DFT results

## AlB2-type HfB2 in P6/mmm, compare: elements
DFT-PBEsol results
volume in PBEsol: 9.73 Å³ per atom
formation energy in PBEsol: -1.081 eV per atom
measured: volume = 9.90 Å³/atom (diffraction), formation enthalpy = -1.16 eV/atom (298 K)